Calculated properties

[r²SCAN+rVV10] AuLaSi (P-6m2): mass density = 8.69 g/cm³, formation energy with respect to competing phases = 13 meV atom⁻¹, atomization energy per atom = 5.21 eV atom⁻¹, N(EF) = 0.56 per eV per atom
[DFT-HSE06] CuScS2 (R-3m): calculated band gap Eg = 1.77 eV; vs experimental value: CuScS2 (P3m1): band gap = 2.05 eV (powder, diffuse reflection spectroscopy)
[DFT-r2SCAN] antifluorite Na2Se, +2% biaxial strain in (110), no Poisson relaxation: calculated band gap Eg = 2.51 eV
[HSE06+D3] CdZnCl4 (P2/c): E_form = -1.31 eV atom⁻¹
[DFT-PBE] Cr2CuAu (P4/mmm): E_form = 0.10 eV atom⁻¹
[DFT-PBE] Co2CrB4 (Immm): K0 = 300 GPa
[DFT-r2SCAN] rutile HfO2 (P42/mnm): volume = 12.6 Å³ per atom; vs experimental value: HfO2 (P21/c): volume = 11.53 Å³/atom (diffraction)
[r²SCAN+rVV10] TlScSe2 (R-3m): magnetic moment per atom = 0.00 μB/atom
[r²SCAN+rVV10] PbBaNa2 (Pmmn): volume = 36.1 Å³ per atom
[r²SCAN+rVV10] LiGeSbTe3 (R3m): magnetic moment per atom = 0.00 μB/atom
[DFT-r2SCAN] K2Sb4S7 (C2/c): a = 10.21 angstrom, b = 8.063 angstrom, cell length c = 17.73 angstrom; vs experimental value: a = 10.13, b = 7.95, c = 17.63 Å (crystal structure determination, on the paper's own axes)
[PET-OMat-S (machine-learned potential)] OsO2 (P42/mnm), (110) plane strained biaxially by -1.5%: E_strained − E_unstrained = 10.77 meV atom⁻¹, average in-plane normal stress (+ tensile, − compressive) = -10.70 GPa
[DFT-HSE06] RbScO2 (R-3m): volume = 14.6 Å³ per atom; vs experimental value: RbScO2 (P63/mmc): volume = 14.63 Å³/atom (diffraction)
[r²SCAN+rVV10] cubic SnCs2Br6, gap: HSE06, wavelength: 589, thickness: 500: calculated Kane energy at the minimum direct band gap = 0.00 eV
[DFT-PBE] MgO (Fm-3m): conduction-band effective mass = 0.35 mₑ
[PET-MAD corrected by r²SCAN, by classical dynamics] HgBaRb2F6 (P21), element: F, temperature: 800, vacancies: 0: log₁₀ D*_F (800 K, perfect crystal, MD with DFT-corrected potential, value or upper limit) = -5.20 cm²/s, logarithm of the fluorine ion conductivity (or its upper limit) in the pristine crystal at 800 K = -0.26 log₁₀ of S/cm, Arrhenius barrier E_act for F diffusion in the ideal crystal, by MD with a DFT-corrected force field = 0.33 eV
[DFT-r2SCAN] TaRbO3 (P4mm): calculated lowest direct bandgap = 3.84 eV
[revPBE] w-InN: lowest zone-center optical phonon frequency (negative if imaginary) = 78.72 1/cm
[DFT-r2SCAN] W2LaCsO8 (P-3m1): E_form = -2.71 eV atom⁻¹
[PBEsol with the coupling to phonons] TiTc3 (Fm-3m): electronic specific heat coefficient γ = 13.17 mJ/(mol K²)
[DFT-r2SCAN] MoWSi (R3m): volume = 14.9 Å³ per atom
[DFT-r2SCAN] PdH (R3m): volume = 8.7 Å³ per atom; vs experimental value: PdH (Fm-3m): volume = 8.12 Å³/atom (diffraction)
[PBE+D3(BJ)] ordered Hf0.5Ti0.5S2 (P2/m), ultrathin sheet, 2-layer stack: cleavage energy = 0.47 J m-2
[a learned potential, on slabs that it relaxed and DFT didn't] BaBe2B2O6 (C2/m): area-weighted surface energy of the Wulff shape (MLIP-relaxed slabs, no DFT relaxation) = 0.80 J m-2, area fraction of the dominant facet family in the Wulff shape (MLIP-relaxed slabs, no DFT relaxation) = 48 %, flatness of the Wulff construction from slabs optimized with a machine-learned interatomic potential and not with DFT = 1.26, equilibrium morphology elongation (slabs optimised with an ML potential, not with DFT) = 1.14, sphericity of the equilibrium crystal shape from slabs relaxed with a machine-learning potential rather than DFT = 0.87